Formula; Space group; System; expt.; Functional; Remark; Result
Cs2VF6; Cmcm; -; -; r2SCAN+U; -; magnetisation μ0M 0.071 T
SnPbBe2SeTe3; Pm, monoclinic; -; -; HSE06; -; "D_calc 5.997 g/cm³; average distance from each atom to its closest neighbor 2.532 Å; cell parameter a 6.948 Å; unit cell dimension b 4.013 Å; c-axis lattice parameter 8.319 Å; lattice angle β of the conventional cell 105.9 deg"
Sr2RuIrO6; R-3, rhombohedral; -; -; PBEsol+U; -; total (electronic + ionic) dielectric constant 44.9
Ca3Cu3Ga8; Immm, orthorhombic; -; -; r2SCAN; -; "product λ⟨ω²⟩ of EPC constant and mean square phonon frequency in r2SCAN, with any SOC correction 89 meV²; Allen–Dynes logarithmic average frequency 13.9 meV"
ZnInN; P4/nmm, tetragonal; -; -; rev-vdW-DF2; -; density of states within about 0.2 eV of the Fermi energy 0.350 states/eV per atom
Ti3Co4Cu; R-3m, rhombohedral; (10-11) face; -; r2SCAN; -; WF 4.09 eV
BeMn3Te4; P3m1; -; -; r2SCAN; not the ground state; cell volume per atom 29.9 Å3/atom
TlHfS2Cl; P21/m, monoclinic; -1.5% uniaxial strain along [010]; -; OFR2; -; cell volume per atom 25.2 Å3/atom
UPb; I41/amd, tetragonal; -; -; r2SCAN; -; U spin moment magnitude (with SOC) 2.63 Bohr magnetons
AgAl3; R-3m; -; -; r2SCAN; -; "principal EFG component Vzz at the Ag site 0.75 ×10²¹ V/m²; EFG asymmetry parameter η at the Ag site 0.00"
SrPtIn4; Cmcm, orthorhombic; -; -; r2SCAN; -; cell volume per atom 24.6 Å3/atom
Zr3Rh; Cmcm, orthorhombic; -; -; r2SCAN; -; "color coordinate L* 81; CIELAB red-green coordinate a* 0.00; color parameter b* 3; CIE 1976 a,b chroma 3"
Cs2NaRuF6; Fm-3m, cubic; -; -; r2SCAN; -; "number of 5p electrons per cesium atom in filled states 5.9; centre of gravity of the occupied Cs 5p states with respect to the top of the valence band -7.70 eV; number of 4d electrons per ruthenium atom in filled states 6.1; centre of gravity of the occupied Ru 4d states with respect to the top of the valence band -2.28 eV; number of 2p electrons per fluorine atom in filled states 5.7; centre of gravity of the occupied F 2p states with respect to the top of the valence band -4.95 eV"
Sr2Rh5Sb4; Fmmm, orthorhombic; substitutional Sn on the Sb site (SnSb), 1 in 12; -; PBEsol; -; substitutional energy -0.06 eV
C26H22Ag2F14O4S2; P-1, triclinic; -; -; r2SCAN+rVV10; -; "me* at 7° from a 3.6 m_e; electron effective mass along a direction 5° from [001] 12 m_e"
CuMnSe2; P-42m, tetragonal; -; -; r2SCAN; -; ΔHf -0.52 eV atom⁻¹
Na3Bi2ScS6; C2/m, monoclinic; -; -; r2SCAN; -; ΔHf -1.25 eV atom⁻¹
CuCr3O8; C2/m, monoclinic; at 300 K; -; r2SCAN+U; -; "median group velocity of heat-carrying phonons along the direction of lowest thermal conductivity 1.6 km s⁻¹; median τ of heat-carrying phonons along the direction of lowest κ 2.7 ps"
clinopyroxene zinc metasilicate; -; Zn-site vacancy (VZn), site 4e at 0 0.77 0.25, in the growth that favours it most; -; r2SCAN with HSE06 band edges; -; formation energy with the Fermi level at midgap 1.83 eV
BaC2 (barium dicarbide); C2/c, monoclinic; -; -; PBEsol; -; bulk modulus 44 GPa
RbLiSnS2; C2/m, monoclinic; -; -; r2SCAN+rVV10; -; "mean atoms-in-molecules (AIM) charge on Rb 0.82 e; mean atoms-in-molecules (AIM) charge on Li 0.87 e; mean atoms-in-molecules (AIM) charge on Sn 0.86 e; mean atoms-in-molecules (AIM) charge on S -1.27 e"
Li2CrO4 (dilithium chromate); R-3, rhombohedral; -; -; r2SCAN; -; "distance between the nearest chromium and oxygen atoms 1.64 Å; distance between the nearest lithium and oxygen atoms 1.93 Å"
CaCO3; Imm2; -; CaCO3 (R-3c): volume = 12.24 Å³/atom (diffraction); LDA; -; cell volume per atom 11.1 Å3/atom
MgZn2Cr3O8; R-3m, rhombohedral; -; -; r2SCAN+U; -; "zinc 3d density of states at the Fermi energy per eV per zinc atom 0.017; chromium 3d density of states at the Fermi energy per eV per chromium atom 0.42; oxygen 2p density of states at the Fermi energy per eV per oxygen atom 0.085"
a-ZrO2–crystalline MoNb interface, with 4.5 O/nm² at the interface; -; -; -; r2SCAN with HSE06 band edges; "a learned potential made the glass; doubtful"; hole Schottky barrier 3.854 eV
MoSi2 contact on Si(110), with segregated Hf; -; -; -; r2SCAN with HSE06 band edges; this method failed its lab check; "electron Schottky barrier 0.49 eV; hole Schottky barrier 0.63 eV"
Er2RuIr; Fm-3m, cubic; -; -; r2SCAN; -; cell volume per atom 18.9 Å3/atom
ScRhAu; P63/mmc; -; -; r2SCAN; -; "interband contribution to ε2 at 3 eV 17; interband contribution to ε2 at 5 eV 8.8"
Hf2Ni2Ag; P4/mbm, tetragonal; -; -; r2SCAN; -; "real relative permittivity (n² − k²) at 633 nm 2.5; Im(ε) at 633 nm 20"
W2TiMoSe8; Pmm2, orthorhombic; -; -; r2SCAN+rVV10; -; ΔHf -0.75 eV atom⁻¹
WMoS4; P-6m2, hexagonal; Mo on the W site (MoW), in the growth that favours it most; -; r2SCAN+rVV10 with HSE06 band edges; -; formation energy with the Fermi level at midgap -0.06 eV
FeRu2O6; P42/mnm, tetragonal; -; -; r2SCAN+U; -; ΔHf -1.36 eV atom⁻¹